Simulation summary

When EuCeTe6 in Amm2, orthorhombic is calculated with r2SCAN+rVV10, the volume is 31.3 Å³/atom. We ran r2SCAN on Nb3Te4 in C2/m, monoclinic and found that its volume is 24.9 Å³/atom. In experiments on Nb3Te4 (P63/m), the volume is 25.69 Å³/atom (diffraction). We ran r2SCAN+U+rVV10 on MnCs2I2Br4 in I4/mmm, tetragonal and found that its volume is 35.3 Å³/atom. When KRbSe5 in Cm, monoclinic is calculated with r2SCAN+rVV10, the volume is 29.3 Å³/atom. We ran r2SCAN+rVV10 on MnLiK2As2 in Ibam, orthorhombic and found that its volume is 24.7 Å³/atom. When FeBaF5 in P21/c, monoclinic is calculated with r2SCAN+U, the volume is 15.3 Å³/atom. As measured, it has a volume of 15.30 Å³/atom (diffraction). When ZnMoNb2 in P4/mmm, tetragonal (-2.25% strain applied along the [110] axis) is calculated with r2SCAN, the volume is 16.3 Å³/atom. When hcp indium in P63/mmc, hexagonal is calculated with LDA, the volume is 24.8 Å³/atom. Experiment gives In (I4/mmm) a volume of 25.49 Å³/atom (diffraction). We ran MACE-MPA-0 (machine-learned potential) on SnAlAgS4 in I-4, tetragonal and found that its volume is 24.7 Å³/atom. When Heusler SnCuNi2 (+1% strain applied along the [110] axis) is calculated with SOGGA11, the volume is 14.3 Å³/atom. Experimentally, unstrained SnCuNi2 (Fm-3m) has a volume of 13.05 Å³/atom (diffraction). When MoCrO4Cl in C2/m, monoclinic is calculated with r2SCAN+U, the volume is 16.4 Å³/atom. We ran r2SCAN on YZn10Al2 in Fmmm and found that its volume is 15.5 Å³/atom. When AuRuTi4 in P4/mmm, tetragonal is calculated with MS-PBEl, the volume is 16.2 Å³/atom. When Sm2Te3 (samarium(III) telluride) in Pnma, orthorhombic is calculated with r2SCAN+rVV10, the volume is 31.4 Å³/atom. We ran r2SCAN on PdFeLa2Ge4 in Amm2, orthorhombic (spins antiparallel between neighbouring (100) planes) and found that its volume is 20.7 Å³/atom. When Ga in P-1 is calculated with r2SCAN, the volume is 18.1 Å³/atom. As measured, Ga (Cmcm) has a volume of 18.63 Å³/atom (220 K, diffraction). We ran r2SCAN on Pt6CaB2 in P6/mmm, hexagonal and found that its volume is 16.3 Å³/atom. We ran r2SCAN+rVV10 on a random alloy of Sb2S1.875Se1.125 in Pnma and found that its volume is 26.0 Å³/atom. When Mg3Hg3SSe5 in P3m1, trigonal is calculated with PBEsol, the volume is 27.0 Å³/atom. We ran r2SCAN on C15 Ni2Hf and found that its volume is 13.5 Å³/atom. Measurements on it find a volume of 13.72 Å³/atom (diffraction). When MoCo4Ta5 in P4/mmm, tetragonal is calculated with r2SCAN, the volume is 14.5 Å³/atom. When Bi2CN2O2 in P63/mmc, hexagonal is calculated with PBEsol, the volume is 15.5 Å³/atom. We ran SevenNet-l3i5 (machine-learned potential) on HfLa2CaO6 in P-6m2, hexagonal and found that its volume is 16.3 Å³/atom. When Pd2NaS3 in P-3m1, trigonal is calculated with r2SCAN, the volume is 20.4 Å³/atom.